First-principles data

orthorhombic Pt₅FeMn₄ [Pmmm]
functional: DFT-r2SCAN
largest atomic moment: 4.02 μB
magnetisation: 0.00 T
size of the spin polarisation at Fermi level: 0.0 %
lead of parallel spins over the best other order: -148 meV per magnetic atom

rock-salt CeAs
functional: DFT-PBE
largest atomic moment: 0.68 μB
magnetisation: 0.16 T
size of the spin polarisation at Fermi level: 77 %
lead of parallel spins over the best other order: 16 meV per magnetic atom
experiment: ordered moment 0.68 μB (for Ce, at T = 0)

monoclinic TiFe₃O₆ [Cm]
functional: r²SCAN+U
largest atomic moment: 3.90 μB
magnetisation: 0.44 T
lead of parallel spins over the best other order: -128 meV per magnetic atom

hexagonal ZrBe₃N₃ [P6̄m2]
functional: DFT-r2SCAN
largest atomic moment: 0.32 μB
magnetisation: 0.00 T

trigonal VTi₃S₄ [P3̄m1]
functional: r²SCAN+D4
largest atomic moment: 2.01 μB
magnetisation: 0.00 T
size of the spin polarisation at Fermi level: 0.0 %
lead of parallel spins over the best other order: -85 meV per magnetic atom

rhombohedral Ni₆Mn₂H₅ [R3̄m]
functional: DFT-r2SCAN
largest atomic moment: 3.39 μB
magnetisation: 1.22 T
size of the spin polarisation at Fermi level: 0.0 %
lead of parallel spins over the best other order: 14 meV per magnetic atom

orthorhombic Al₄Fe₄Mn₂TiSi₂ [Immm]
functional: DFT-r2SCAN
largest atomic moment: 2.64 μB
magnetisation: 0.81 T
size of the spin polarisation at Fermi level: 42 %
lead of parallel spins over the best other order: 32.1 meV per magnetic atom

rhombohedral OsCuF₆ [R3̄]
functional: DFT-r2SCAN
largest atomic moment: 1.22 μB
magnetisation: 0.34 T
lead of parallel spins over the best other order: 9 meV per magnetic atom

rhombohedral RhMnH₃ [R3̄c]
functional: DFT-r2SCAN
largest atomic moment: 3.78 μB
magnetisation: 0.00 T
size of the spin polarisation at Fermi level: 0.0 %
lead of parallel spins over the best other order: -77 meV per magnetic atom

monoclinic VO₂ [Cm]
functional: r²SCAN+U
largest atomic moment: 0.97 μB
magnetisation: 0.40 T
lead of parallel spins over the best other order: 41.3 meV per magnetic atom

orthorhombic SnMnF₈ [Cmmm]
functional: r²SCAN+rVV10
largest atomic moment: 2.31 μB
magnetisation: 0.00 T
lead of parallel spins over the best other order: -1 meV per magnetic atom

orthorhombic MnBaF₄ [Cmc2₁]
functional: r²SCAN+rVV10
largest atomic moment: 4.15 μB
magnetisation: 0.00 T
lead of parallel spins over the best other order: -26.2 meV per magnetic atom
experiment: ordered moment 4.8 μB (for Mn, neutron diffraction)

cubic AlFeNi₂ [Fm3̄m]
functional: DFT-r2SCAN
largest atomic moment: 3.09 μB
magnetisation: 0.94 T
size of the spin polarisation at Fermi level: 63 %
lead of parallel spins over the best other order: 16 meV per magnetic atom

hexagonal Ta₃FeS₆ [P6₃22]
functional: DFT-PBE
largest atomic moment: 0.65 μB
magnetisation: 0.00 T
size of the spin polarisation at Fermi level: 0.0 %
lead of parallel spins over the best other order: -11 meV per magnetic atom

cubic GaCeCs₂I₆ [Fm3̄m]
functional: r²SCAN+U
remark: the magnetic order is undecided
largest atomic moment: 1.03 μB
magnetisation: 0.02 T
lead of parallel spins over the best other order: 0.0 meV per magnetic atom

ScFeC [P42/mmc]
functional: DFT-r2SCAN
largest atomic moment: 1.85 μB
magnetisation: 0.00 T
size of the spin polarisation at Fermi level: 0.0 %
lead of parallel spins over the best other order: -196 meV per magnetic atom

Rb2MoSCl4 [C2/m]
functional: r²SCAN+U+rVV10
remark: the magnetic order is undecided
largest atomic moment: 1.60 μB
magnetisation: 0.00 T
lead of parallel spins over the best other order: -1 meV per magnetic atom

cubic MoNa₃F₆ [Fm3̄m]
functional: r²SCAN+U
remark: the magnetic order is undecided
largest atomic moment: 1.71 μB
magnetisation: 0.24 T
lead of parallel spins over the best other order: 0.0 meV per magnetic atom

tetragonal CuSrO₂ [P4₂/mmc]
functional: r²SCAN+rVV10
largest atomic moment: 0.39 μB
magnetisation: 0.00 T
lead of parallel spins over the best other order: -16 meV per magnetic atom

cubic GaFeIr₂ [Fm3̄m]
functional: DFT-r2SCAN
largest atomic moment: 3.40 μB
magnetisation: 0.97 T
size of the spin polarisation at Fermi level: 69 %
lead of parallel spins over the best other order: 32 meV per magnetic atom

tetragonal ZrCaSi [P4/nmm]
functional: DFT-r2SCAN
largest atomic moment: 0.17 μB
magnetisation: 0.07 T
size of the spin polarisation at Fermi level: 28 %
lead of parallel spins over the best other order: 2 meV per magnetic atom

Cu2WO6 [P42/mnm]
functional: DFT-r2SCAN
largest atomic moment: 0.96 μB
magnetisation: 0.00 T
lead of parallel spins over the best other order: -105 meV per magnetic atom

orthorhombic MnCuRb₂Br₆ [Pbam]
functional: r²SCAN+rVV10
largest atomic moment: 4.32 μB
magnetisation: 0.17 T
size of the spin polarisation at Fermi level: 63 %
lead of parallel spins over the best other order: 5.3 meV per magnetic atom

KCuMnF6 [P-421m]
functional: DFT-PBE
largest atomic moment: 3.03 μB
magnetisation: 0.00 T
size of the spin polarisation at Fermi level: 0.0 %
lead of parallel spins over the best other order: -23 meV per magnetic atom

B2 CoHf
functional: DFT-r2SCAN
largest atomic moment: 1.44 μB
magnetisation: 0.35 T
size of the spin polarisation at Fermi level: 63 %
lead of parallel spins over the best other order: 34 meV per magnetic atom

cubic ordered Sr₀.₅Ca₀.₅Ir₂ [F4̄3m]
functional: DFT-r2SCAN
largest atomic moment: 0.26 μB
magnetisation: 0.10 T
size of the spin polarisation at Fermi level: 3 %
lead of parallel spins over the best other order: 5 meV per magnetic atom

rhombohedral Gd₂NaO₂F₃ [R3m]
functional: DFT-PBE
largest atomic moment: 6.82 μB
magnetisation: 0.00 T
lead of parallel spins over the best other order: -4 meV per magnetic atom

Rb2NaGdCl6 [P21/c]
functional: r²SCAN+rVV10
remark: the magnetic order is undecided
largest atomic moment: 6.94 μB
magnetisation: 0.28 T
lead of parallel spins over the best other order: 0.0 meV per magnetic atom

trigonal Tc₂NiO₈ [P3̄m1]
functional: r²SCAN+U
remark: the magnetic order is undecided
largest atomic moment: 1.71 μB
magnetisation: 0.13 T
lead of parallel spins over the best other order: 0.0 meV per magnetic atom

cubic Mo₂TlF₇ [Fm3̄m]
functional: DFT-HSE06
largest atomic moment: 1.74 μB
magnetisation: 0.00 T
lead of parallel spins over the best other order: -124 meV per magnetic atom

orthorhombic FeMnCsS₃ [C222₁]
functional: DFT-r2SCAN
largest atomic moment: 3.59 μB
magnetisation: 0.00 T

tetragonal CrLi₃H₂O₂ [I4/mmm]
functional: PBE0
largest atomic moment: 2.20 μB
magnetisation: 0.00 T
lead of parallel spins over the best other order: -125 meV per magnetic atom